bct Sn (space group I4/mmm, no. 139) by DFT-PBEsol -> a-axis lattice constant 3.905 Å, unit-cell edge length c 3.416 Å, ρ 7.569 g/cm^3, average nearest-neighbour interatomic distance 3.247 Å, shortest Sn–X distance (X any atom) 3.247 Å [expt.: a = 3.182, c = 5.831 Å (diffraction); Sn (phase not stated): density 7.3 g/cm³ (293 K, higher of two allotrope values)]
Ba8As5Cl (space group I-4) by DFT-HSE06 -> calculated VBM–CBM gap 1.66 eV
Ta₄MoSe₁₀ (space group Cm, no. 8) by r2SCAN+rVV10 -> density of states at the Fermi level 0.20 per eV per atom
Ag₂HgGeSe₂S₂ (space group Fmm2, no. 42) by r2SCAN with spin–orbit coupling -> hole-band spin splitting 9 meV, linear-in-k valence-band spin-splitting parameter 0.47 eV Å, conduction-band spin splitting 6 meV, conduction-band spin-splitting coefficient α 0.70 eV Å
La2Ag2SnSi (space group P3m1), 119Sn Mössbauer spectrum by DFT-r2SCAN -> tin isomer shift referenced to SnO₂ or CaSnO₃ 1.77 mm/s, electric quadrupole splitting at the tin nucleus -0.06 mm/s, principal component of the electric field gradient at the tin site 0.67 ×10²¹ V/m², EFG asymmetry (Sn) 0.00
Sc10Al3Sb3 (space group P-62m) by DFT-r2SCAN -> net spin moment with SOC 1.26 μB per formula unit
SrZn₂As₂ (space group P3̄m1, no. 164), Zn_Sr center, at the defect's most favorable μ limit by r2SCAN with HSE06 band edges (remark: further charges may be stable) -> formation energy with the Fermi level at midgap 0.61 eV
Cu₂GeTe₃ (space group Imm2, no. 44) by r2SCAN with spin–orbit coupling (remark: The undoped crystal's own electrons and holes change the coefficient by 10 μV/K or more up to 10²¹ per cm³ at 300 K, up to 10²¹ at 600 K and up to 10²¹ at 900 K, and the second set's often at heavier doping and lower temperature too. Those values, of which some even have their sign reversed, hang on the overlap, and on giving electrons and holes the same relaxation time. r2SCAN can close a real gap) -> intrinsic Seebeck coefficient along the c axis at 300 K 18 μV/K, intrinsic Seebeck coefficient along the c axis at 600 K 36 μV/K, intrinsic Seebeck coefficient along the c axis at 900 K 51 μV/K
HgCd₃Cl₈ (space group R3̄m, no. 166), S_Cl center, 18h site at (0.16, 0.84, 0.58) by r2SCAN+rVV10 with HSE06 band edges -> ZPL of the conduction-band-to-defect transition (initial charge state 0) 2.21 eV, structural relaxation energy after a defect of charge 0 captures an electron 0.71 eV, avg. phonon energy (e⁻ capture at q = 0) 21 meV, Huang–Rhys factor (lower bound) for electron capture in the 0 charge state 34.0, configuration-coordinate crossing-point barrier for electron capture by the 0 charge state 0.80 eV, PL band maximum ħω_max for radiative capture of a CBM electron in charge state 0 1.50 eV
MnOF (space group P4₁2₁2, no. 92) by DFT-HSE06 -> calculated direct gap Eg^dir 2.13 eV
Pb2SiS4 (space group Fddd) by r2SCAN+rVV10 -> volume 26.0 Å^3/atom [expt.: Pb2SiS4 (P21/c): volume 24.43 Å³/atom (diffraction)]
cadmium dolomite (CdMgC₂O₆) by DFT-r2SCAN -> ρ 4.140 g/cm^3, average nearest-neighbour interatomic distance 1.468 Å, a-axis lattice constant 4.787 Å, unit-cell edge length c 15.57 Å, mean Mg-site bond distance (CN = 6) 2.082 Å [expt.: a = 4.782, c = 15.697 Å (powder XRD)]
SrZnNi2F8 (space group Cmmm) by r2SCAN+U -> nearest-neighbour Ni–F distance 1.98 Å, nearest-neighbour Zn–F distance 2.00 Å, nearest-neighbour Sr–F distance 2.34 Å
Fr₂NbSeI₅ (space group I4mm, no. 107) by PET-MAD-S 1.6 (machine-learned potential) -> min. optical phonon freq. at Γ (imag. as negative) -40.13 cm^-1
amorphous SiBON (37.5 at.% Si, 2 at.% B, 25.4 at.% O and 35.1 at.% N) by r2SCAN with HSE06's shift (remark: a learned potential made the glass) -> calculated Tauc optical gap 5.287 eV, real part of the refractive index at 633 nm 1.807
Sr4Si2O7F2 (space group P21/c) by DFT-r2SCAN -> K0 79 GPa
InGaSn₄ (space group Immm, no. 71) by DFT-r2SCAN -> Fermi-level DOS including spin-orbit effects 0.43 per eV per atom
SrPtO₃ (space group Cmcm, no. 63) by DFT-PBEsol -> CBM effective mass 1.24 m0
CaBi₂TaO₈ (space group Cmmm, no. 65) by DFT-r2SCAN -> ωp 2.56 eV, Fermi-surface rms average of vF 4.83 ×10⁵ m/s, interconnect figure of merit ρλ 36.8 ×10⁻¹⁶ Ω m², minimum unscreened plasma frequency 1.11 eV, ħω_p (max) 3.23 eV, resistivity–mean free path product along the best axis 22.8 ×10⁻¹⁶ Ω m²
C₁₀H₁₅N₃O₈ (space group P1, no. 1), at a pressure of 4 GPa by DFT (LDA) (remark: doubtful) -> CBM effective mass 5.28 m0
hexagonal perovskite RbNiCl₃ by r2SCAN+U -> calculated VBM–CBM gap 3.38 eV
Ba5Mn3O12F (space group P63/m) by r2SCAN+U -> principal component of the electric field gradient at the manganese site -0.94 ×10²¹ V/m², EFG asymmetry (Mn) 0.29, absolute value of eQV_zz/h at the manganese nucleus 7.46 MHz, highest nuclear quadrupole resonance frequency of manganese 2.20 MHz, principal component of the electric field gradient at the fluorine site 2.41 ×10²¹ V/m², EFG asymmetry (F) 0.00
SrLaAgS₃ (space group C2/m, no. 12) by r2SCAN+rVV10 shifted to the HSE06 gap -> calculated energy difference ΔE (absorption onset minus band gap) 0.53 eV, energy at which direct absorption first reaches 10 per micrometre 3.40 eV, direct absorption coefficient at 589 nm 0.13 per μm, η_max of an ideal 0.5 μm thick solar cell (direct transitions only) 12.5 %
Pd2AuAl3 (space group P4/mmm), on the lattice of Pd2NiAl3 by optB88-vdW -> electronic density of states near the Fermi level (within about 0.2 eV) 0.239 states/eV per atom